DFT results

## Tm2O2S [P-3m1]
r2SCAN results
remark: 4f levels left out
slope of E$_g$ versus pressure: 16.9 meV/GPa
calculated bandgap volume deformation potential α$_V$: -2.35 eV
calculated V(∂E$_g$^dir/∂V): -3.45 eV
hydrostatic bulk modulus: 139 GPa

## Ga$_2$SeTe$_2$ [Cc, monoclinic]
r2SCAN+rVV10 results
slope of E$_g$ versus pressure: 18.0 meV/GPa
calculated bandgap volume deformation potential α$_V$: -0.51 eV
calculated V(∂E$_g$^dir/∂V): -0.39 eV
hydrostatic bulk modulus: 28.2 GPa
lab value: Ga2SeTe2 (defect zincblende, semi-periodic 2D vacancy structures, F-43m): bulk modulus 40.5 GPa (powder, 300 K, high-pressure X-ray diffraction in diamond anvil cell)

## Br$_3$CsCu [C222$_1$, orthorhombic]
r2SCAN+rVV10 results
slope of E$_g$ versus pressure: -141 meV/GPa
calculated bandgap volume deformation potential α$_V$: 2.54 eV
calculated V(∂E$_g$^dir/∂V): 2.17 eV
logarithmic volume derivative of the magnetic moment: 0.36
hydrostatic bulk modulus: 18.0 GPa

## Cl$_3$MgRb [P6$_3$/mmc, hexagonal]
r2SCAN+rVV10 results
slope of E$_g$ versus pressure: 171 meV/GPa
calculated bandgap volume deformation potential α$_V$: -4.94 eV
calculated V(∂E$_g$^dir/∂V): -4.94 eV
hydrostatic bulk modulus: 28.9 GPa

## Dy$_4$S$_4$Te$_3$ [C2/m, monoclinic]
r2SCAN+rVV10 results
remark: 4f levels left out
slope of E$_g$ versus pressure: -40.0 meV/GPa
calculated bandgap volume deformation potential α$_V$: 2.34 eV
calculated V(∂E$_g$^dir/∂V): 2.11 eV
hydrostatic bulk modulus: 58.5 GPa

## tetragonal Na$_3$PS$_4$
r2SCAN results
slope of E$_g$ versus pressure: -51.9 meV/GPa
calculated bandgap volume deformation potential α$_V$: 1.38 eV
calculated V(∂E$_g$^dir/∂V): 1.38 eV
hydrostatic bulk modulus: 26.7 GPa

## MgMnTe$_4$ [P2$_1$/c, monoclinic]
r2SCAN+rVV10 results
slope of E$_g$ versus pressure: -84.5 meV/GPa
calculated bandgap volume deformation potential α$_V$: 3.79 eV
calculated V(∂E$_g$^dir/∂V): 3.22 eV
logarithmic volume derivative of the magnetic moment: 0.19
hydrostatic bulk modulus: 44.8 GPa

## BaNaO$_7$ScSi$_2$ [P2$_1$/m, monoclinic]
r2SCAN results
slope of E$_g$ versus pressure: 51.8 meV/GPa
calculated bandgap volume deformation potential α$_V$: -4.91 eV
calculated V(∂E$_g$^dir/∂V): -4.91 eV
hydrostatic bulk modulus: 94.8 GPa

## BaGa$_2$Sb$_2$ [Pnma, orthorhombic]
r2SCAN+rVV10 results
slope of E$_g$ versus pressure: -10.0 meV/GPa
calculated bandgap volume deformation potential α$_V$: 0.42 eV
calculated V(∂E$_g$^dir/∂V): 0.06 eV
hydrostatic bulk modulus: 42.2 GPa

## FHfO$_4$V [C2/m, monoclinic]
r2SCAN results
slope of E$_g$ versus pressure: 12.0 meV/GPa
calculated bandgap volume deformation potential α$_V$: -1.60 eV
hydrostatic bulk modulus: 133 GPa

## AgF$_6$PSe$_3$ [C2/m, monoclinic]
r2SCAN+rVV10 results
slope of E$_g$ versus pressure: -18.7 meV/GPa
calculated bandgap volume deformation potential α$_V$: 0.54 eV
calculated V(∂E$_g$^dir/∂V): 0.37 eV
hydrostatic bulk modulus: 29.0 GPa

## Cl$_{18}$Cs$_2$Nb$_6$Pb [R$\bar{3}$, rhombohedral]
r2SCAN+rVV10 results
slope of E$_g$ versus pressure: -4.5 meV/GPa
calculated bandgap volume deformation potential α$_V$: 0.12 eV
calculated V(∂E$_g$^dir/∂V): -0.18 eV
hydrostatic bulk modulus: 26.8 GPa

## As$_4$Cd$_2$Si [Pnma, orthorhombic]
r2SCAN results
slope of E$_g$ versus pressure: 23.7 meV/GPa
calculated bandgap volume deformation potential α$_V$: -1.21 eV
calculated V(∂E$_g$^dir/∂V): -4.73 eV
hydrostatic bulk modulus: 51.3 GPa

## YSc3Se6 [P21/m]
r2SCAN results
slope of E$_g$ versus pressure: -63.1 meV/GPa
calculated bandgap volume deformation potential α$_V$: 3.58 eV
calculated V(∂E$_g$^dir/∂V): 3.58 eV
hydrostatic bulk modulus: 56.7 GPa

## Cr$_3$Mg$_2$O$_8$ [P6$_3$mc, hexagonal]
r2SCAN+U results
slope of E$_g$ versus pressure: 2.7 meV/GPa
calculated bandgap volume deformation potential α$_V$: -0.40 eV
calculated V(∂E$_g$^dir/∂V): -0.55 eV
logarithmic volume derivative of the magnetic moment: 0.51
hydrostatic bulk modulus: 149 GPa

## cubic BiLi$_3$ [Fm$\bar{3}$m, cubic]
r2SCAN results
slope of E$_g$ versus pressure: 14.3 meV/GPa
calculated bandgap volume deformation potential α$_V$: -0.42 eV
calculated V(∂E$_g$^dir/∂V): -5.28 eV
hydrostatic bulk modulus: 29.7 GPa

## C$_6$H$_{16}$Br$_4$Cu$_2$N$_2$ [P2$_1$/c, monoclinic]
r2SCAN+rVV10 results
slope of E$_g$ versus pressure: 97.1 meV/GPa
calculated bandgap volume deformation potential α$_V$: -2.10 eV
calculated V(∂E$_g$^dir/∂V): -2.15 eV
hydrostatic bulk modulus: 21.7 GPa

## Sr3In2O5F2 [I4/mmm]
r2SCAN results
slope of E$_g$ versus pressure: 39.3 meV/GPa
calculated bandgap volume deformation potential α$_V$: -4.31 eV
calculated V(∂E$_g$^dir/∂V): -7.85 eV
hydrostatic bulk modulus: 110 GPa

## BiCaCrO$_5$ [P2$_1$/c, monoclinic]
r2SCAN+U results
slope of E$_g$ versus pressure: -3.6 meV/GPa
calculated bandgap volume deformation potential α$_V$: 0.19 eV
calculated V(∂E$_g$^dir/∂V): -0.08 eV
logarithmic volume derivative of the magnetic moment: 0.13
hydrostatic bulk modulus: 54.1 GPa

## Nb2Si2O8(SO4) [Cc]
r2SCAN results
slope of E$_g$ versus pressure: 28.4 meV/GPa
calculated bandgap volume deformation potential α$_V$: -1.63 eV
calculated V(∂E$_g$^dir/∂V): -1.73 eV
hydrostatic bulk modulus: 57.3 GPa

## SSn [P2$_1$2$_1$2$_1$, orthorhombic]
r2SCAN+rVV10 results
slope of E$_g$ versus pressure: -77.2 meV/GPa
calculated bandgap volume deformation potential α$_V$: 1.76 eV
calculated V(∂E$_g$^dir/∂V): 1.80 eV
hydrostatic bulk modulus: 22.8 GPa
lab value: SSn (Pnma): bulk modulus 38.68 GPa (polycrystal, 97% dense, ultrasonic speeds)

## Al$_2$Cl$_8$Pd [P2$_1$/c, monoclinic]
r2SCAN+rVV10 results
slope of E$_g$ versus pressure: -123 meV/GPa
calculated bandgap volume deformation potential α$_V$: 1.27 eV
calculated V(∂E$_g$^dir/∂V): 1.28 eV
hydrostatic bulk modulus: 10.3 GPa

## C$_8$H$_5$FeNO$_2$S [P2$_1$/m, monoclinic]
r2SCAN+rVV10 results
slope of E$_g$ versus pressure: 32.7 meV/GPa
calculated bandgap volume deformation potential α$_V$: -0.39 eV
calculated V(∂E$_g$^dir/∂V): -0.40 eV
hydrostatic bulk modulus: 12.0 GPa

## perovskite BaS$_3$Zr [Pnma, orthorhombic]
r2SCAN+rVV10 results
slope of E$_g$ versus pressure: -17.3 meV/GPa
calculated bandgap volume deformation potential α$_V$: 1.36 eV
calculated V(∂E$_g$^dir/∂V): 1.36 eV
hydrostatic bulk modulus: 78.5 GPa

## CoO$_6$TeTi [P$\bar{3}$1c, trigonal]
r2SCAN+U results
slope of E$_g$ versus pressure: -22.4 meV/GPa
calculated bandgap volume deformation potential α$_V$: 3.02 eV
calculated V(∂E$_g$^dir/∂V): 3.65 eV
logarithmic volume derivative of the magnetic moment: 0.02
hydrostatic bulk modulus: 135 GPa

## C$_{12}$H$_2$AgBr$_2$N$_4$ [P$\bar{1}$, triclinic]
r2SCAN+rVV10 results
slope of E$_g$ versus pressure: -99.1 meV/GPa
calculated bandgap volume deformation potential α$_V$: 1.58 eV
calculated V(∂E$_g$^dir/∂V): 1.94 eV
hydrostatic bulk modulus: 15.9 GPa

## F$_3$K$_2$NbO$_2$ [Pnma, orthorhombic]
r2SCAN results
slope of E$_g$ versus pressure: 13.0 meV/GPa
calculated bandgap volume deformation potential α$_V$: -0.47 eV
calculated V(∂E$_g$^dir/∂V): -0.39 eV
hydrostatic bulk modulus: 35.9 GPa

## O$_2$Rb$_3$Tl [Pmmn, orthorhombic]
r2SCAN+rVV10 results
slope of E$_g$ versus pressure: -25.6 meV/GPa
calculated bandgap volume deformation potential α$_V$: 0.45 eV
calculated V(∂E$_g$^dir/∂V): 1.04 eV
hydrostatic bulk modulus: 17.7 GPa

## InO$_8$ScW$_2$ [P$\bar{3}$m1, trigonal]
r2SCAN+U results
slope of E$_g$ versus pressure: -269 meV/GPa
calculated bandgap volume deformation potential α$_V$: 8.86 eV
calculated V(∂E$_g$^dir/∂V): 8.77 eV
hydrostatic bulk modulus: 33.0 GPa

## CuF$_9$Pd$_3$ [Cc, monoclinic]
r2SCAN results
slope of E$_g$ versus pressure: -23.5 meV/GPa
calculated bandgap volume deformation potential α$_V$: 0.67 eV
calculated V(∂E$_g$^dir/∂V): 0.80 eV
logarithmic volume derivative of the magnetic moment: -0.26
hydrostatic bulk modulus: 28.6 GPa

## C$_{26}$H$_{32}$Cl$_2$N$_4$NiO$_2$ [P$\bar{1}$, triclinic]
r2SCAN+rVV10 results
slope of E$_g$ versus pressure: 9.2 meV/GPa
calculated bandgap volume deformation potential α$_V$: -0.13 eV
calculated V(∂E$_g$^dir/∂V): 0.38 eV
hydrostatic bulk modulus: 14.4 GPa

## CdCsGdTe$_3$ [Cmcm, orthorhombic]
r2SCAN+rVV10 results
slope of E$_g$ versus pressure: 4.1 meV/GPa
calculated bandgap volume deformation potential α$_V$: -0.08 eV
calculated V(∂E$_g$^dir/∂V): -0.30 eV
logarithmic volume derivative of the magnetic moment: 0.01
hydrostatic bulk modulus: 20.2 GPa